Calculated properties

r²SCAN+rVV10 run on Cmce Ga(111) on P63/mmc WS2(0001) (remark: this method failed a lab check: work of separation) finished: separation work = 0.43 J/m2
r²SCAN shifted to the HSE06 gap run on K4CuMg3F12 (Im-3m, No. 229) finished: photon energy at which the direct absorption coefficient reaches 10 μm⁻¹ = 9.12 eV, direct optical absorption coefficient α at λ = 589 nm = 0.00 per μm, η_max of an ideal 0.5 μm thick solar cell (direct transitions only) = 0.0 %
vdW-DF-cx run on Zr2W2C3 (R-3m, No. 166) finished: calculated E_gap = 0.0 eV
PBEsol run on Co5CuAl4 (P4/mmm, No. 123), pressurized to 10 GPa finished: calculated E_gap = 0.0 eV
r²SCAN+U+rVV10 run on MnIn2Cl4 (Pbam, No. 55) finished: Mn 3d orbital occupancy per atom = 5.2, mean energy of the filled manganese 3d states measured from the valence band edge = -3.72 eV, In 5s orbital occupancy per atom = 1.8, mean energy of the filled indium 5s states measured from the valence band edge = -2.65 eV, In 5p orbital occupancy per atom = 0.9, Cl 3p orbital occupancy per atom = 5.5
r²SCAN+rVV10 run on Sr5As3F (I4/mcm) finished: mean atoms-in-molecules (AIM) charge on Sr = 1.41 e, mean atoms-in-molecules (AIM) charge on As = -2.05 e, mean atoms-in-molecules (AIM) charge on F = -0.90 e
optB88-vdW run on Hg2SO4 (P2/c, No. 13) finished: enthalpy of formation = -1.0 eV/atom [experimental value: formation enthalpy = -740 kJ/mol, or -1.1 eV/atom (298.15 K, CODATA evaluation of measurements)]
r²SCAN run on RbV4S8 (C2/m, No. 12) finished: volume = 25 Å³ per atom
r²SCAN run on KW2O5(AsO4) (P2_12_12_1, No. 19) finished: ΔE_hull = 0.0 meV/atom, cohesive energy per atom = 5.57 eV/atom, mass density = 5.37 g cm⁻³, DFT+SOC formation energy = -2.077 eV/atom [experimental value: density = 5.457 g/cm³ (orthorhombic, calculated from X-ray cell)]
r²SCAN + spin-orbit coupling run on TiCoNiPt (Pmmm, No. 47) finished: orbital moment μL of Pt for b-axis magnetisation = 0.026 μB
r²SCAN + spin-orbit coupling run on CsRb2KV2O7 (C2/m, No. 12) finished: SOC-corrected r2SCAN band gap = 3.87 eV
r²SCAN+U run on BiNiTaO6 (P4_2nm, No. 102) finished: avg. on-site spring constant k of Bi = 452 N/m, avg. on-site spring constant k of Ni = 174 N/m, avg. on-site spring constant k of Ta = 397 N/m, avg. on-site spring constant k of O = 204 N/m
r²SCAN run on SrPtP (P-6m2) finished: nearest-neighbour bond length d(Pt–P) = 2.36 Å, nearest-neighbour bond length d(Sr–Pt) = 3.28 Å
r²SCAN run on Li3NbO4 (P2/c, No. 13) finished: static dielectric constant = 21 [experimental value: Li3NbO4 (I-43m): static permittivity = 15.8 (ceramic, at microwave frequency, sintered at 930 C for 2 h)]
r²SCAN run on BaCaIn2Sn2 (P-3m1), 119Sn Mössbauer spectrum finished: Sn Mössbauer isomer shift with respect to CaSnO3 or SnO2 = 2.00 mm/s, Mössbauer quadrupole splitting of tin = -0.17 mm/s, Sn-site Vzz = 2.08 ×10²¹ V/m², (Vxx − Vyy)/Vzz at the Sn site = 0.00
optPBE-vdW run on BaCa3Ir (R-3m, No. 166) finished: N(E) within ~0.4 eV of EF = 0.789 states/eV per atom